{"formula": "Cu2MgSnTe4", "sg": "No. 82", "case": "N substituting for Te (NTe)", "xc": "DD-RSH-CAM", "charge-state transition level (0/1-) referenced to the VBM [eV]": 0.05, "charge-state transition level (0/1-) under the CBM [eV]": 0.85}
{"formula": "Rb2LiRhH6", "sg": "No. 164", "xc": "r²SCAN + SOC", "magnitude of the valence-band spin splitting [meV]": 0.00, "coefficient α of the SOC-induced valence-band spin splitting [eV Å]": 0.00, "spin splitting of the conduction band [meV]": 0.00, "linear spin-splitting coefficient of the conduction band [eV Å]": 0.00}
{"formula": "YNi2Ge2", "sg": "P4/nmm", "xc": "PBEsol", "E_form [eV per atom]": -0.76}
{"formula": "Ba2CaSnSe4", "sg": "P2/m", "case": "Ag substituting for Sn, 1 in 4", "xc": "r2SCAN", "maximum atom-resolved spin moment [Bohr magnetons]": 0.089}
{"formula": "tetragonal ZrO2(101) covered by rhombohedral CrBr3(0001)", "xc": "r²SCAN+rVV10", "interface separation energy [J/m^2]": 0.35, "minimum atom–atom distance between film and substrate [Å]": 3.32, "interfacial dipole [eV]": -0.43}
{"formula": "MgNi4O8", "sg": "No. 166", "xc": "r²SCAN+U", "ab-plane hole mass [m_0]": 1.8, "c-axis hole mass mh,c [m_0]": 8.3}
{"formula": "SrAu2P4", "sg": "No. 70", "case": "for T = 300 K", "xc": "r2SCAN", "median mean free path of heat-carrying phonons [nm]": 7.5, "thermal-conductivity-weighted median phonon group velocity [km/s]": 1.7, "thermal-conductivity-weighted median phonon lifetime [ps]": 4.5}
{"formula": "FeB-type HfSi", "xc": "r2SCAN", "cell volume per atom [Å³ per atom]": 16.9, "measured": "volume = 16.97 Å³/atom (diffraction)"}
{"formula": "TaFeAs", "sg": "No. 189", "xc": "PBEsol+DMFT", "long-time d-shell moment in the paramagnet (maximum over sites) [Bohr magnetons]": 0.546, "largest equal-time local magnetic moment of any d shell [Bohr magnetons]": 1.797, "quasiparticle mass renormalization": 1.714}
{"formula": "AgC2N3", "sg": "Pnma", "case": "+2% biaxial strain in the (001) plane, other dimensions held", "xc": "PBEsol", "lowest optical-branch frequency at the BZ center (negative for an imaginary mode) [1/cm]": -32.78, "average high-frequency dielectric constant": 3.541, "n_avg (long-wavelength limit, mean over directions)": 1.882}
{"formula": "SnSiO4", "sg": "No. 4", "xc": "r²SCAN+rVV10", "E_form [eV per atom]": -2.39}
{"formula": "Bi4Ge0.2Sn0.8Te7", "sg": "P-3m1", "case": "random alloy", "xc": "r²SCAN+rVV10", "average germanium–tellurium nearest-neighbour (NN) separation [Å]": 3.03, "average tin–tellurium nearest-neighbour (NN) separation [Å]": 3.14}
{"formula": "NaCl", "sg": "No. 160", "case": "biaxially strained by +3% in the (11-20) plane", "xc": "r2SCAN", "cell volume per atom [Å³ per atom]": 29.6, "measured": "unstrained NaCl (Fm-3m): volume = 22.42 Å³/atom (295 K, diffraction)"}
{"formula": "SnO2", "sg": "No. 72", "case": "at 6 GPa", "xc": "PET-MAD-S 1.6+D3(BJ) (machine-learned potential)", "lowest optical-branch frequency at the BZ center (negative for an imaginary mode) [1/cm]": 96.95}
{"formula": "BeMnO2", "sg": "Pna21", "xc": "HSE06", "calculated VBM–CBM gap [eV]": 3.81}
{"formula": "yavapaiite-type BaZr(PO4)2", "case": "electrons as charge carriers", "xc": "r²SCAN + SOC", "Seebeck coefficient S at T = 600 K and doping concentration 1e+18 cm⁻³ [μV K⁻¹]": -751, "Seebeck coefficient S at T = 600 K and doping concentration 1e+19 cm⁻³ [μV K⁻¹]": -552, "Seebeck coefficient S at T = 600 K and doping concentration 1e+20 cm⁻³ [μV K⁻¹]": -354, "Seebeck coefficient S at T = 600 K and doping concentration 1e+21 cm⁻³ [μV K⁻¹]": -153}
{"formula": "K2LiMnO4", "sg": "No. 12", "case": "for T = 300 K", "xc": "r²SCAN+U", "upper cut-off frequency enclosing 50% of the integrated spectral thermal conductivity κ(ω) [1/cm]": 58, "upper cut-off frequency enclosing 90% of the integrated spectral thermal conductivity κ(ω) [1/cm]": 165}
{"formula": "cubic InP(110) covered by orthorhombic LaInO3(001)", "xc": "r²SCAN+rVV10", "interface separation energy [J/m^2]": 1.38, "minimum atom–atom distance between film and substrate [Å]": 2.12, "interfacial dipole [eV]": -0.764}
{"formula": "ErFe2Si2", "sg": "No. 139", "xc": "r2SCAN", "bare Drude plasma energy [eV]": 4.03, "minimum principal-axis bare plasma energy ħω_p,min [eV]": 3.53, "lowest plasmon excitation energy [eV]": 17.21, "solar absorptivity of the opaque material [%]": 47, "light transmittance τv of a 10 nm layer [%]": 31, "hyperbolic spectral bandwidth Δ(ħω) [eV]": 0.00}
{"formula": "Y2NiAl7", "sg": "I41md", "xc": "r2SCAN", "ε2^inter(3 eV)": 21, "ε2^inter(5 eV)": 6.7}
{"formula": "In2AlVO6", "sg": "No. 146", "case": "for T = 600 K", "xc": "r²SCAN+U", "phonon thermal conductivity [W/m·K]": 4.1, "isotopically pure κph [W/m·K]": 4.1, "lattice thermal conductivity at a grain size of 100 nm [W/m·K]": 3.2, "phonon thermal diffusivity [mm²/s]": 1.2, "CV [MJ/(m³ K)]": 3.56, "heat-capacity-weighted mean anharmonic linewidth relative to frequency (%)": 4.4}
{"formula": "Hg3Te2Se(011) slab", "sg": "No. 44", "case": "a half-occupied layer of Hg termination above Te and, on the other side, a half-occupied layer of Hg termination above Se", "xc": "r²SCAN+rVV10", "avg. surface energy γs [J/m^2]": 0.43, "mean direction-averaged surface stress (tensile positive) [N/m]": 0.0}
{"formula": "Cu3Te2S", "sg": "No. 63", "xc": "r2SCAN", "cell volume per atom [Å³ per atom]": 21.5}
{"formula": "La2AsTe", "sg": "R-3m", "case": "(11-20) surface, 11.0 Å film", "xc": "optB88-vdW", "electronic DOS in a window of about ±0.2 eV centered on the Fermi energy [states/eV per atom]": 0.468}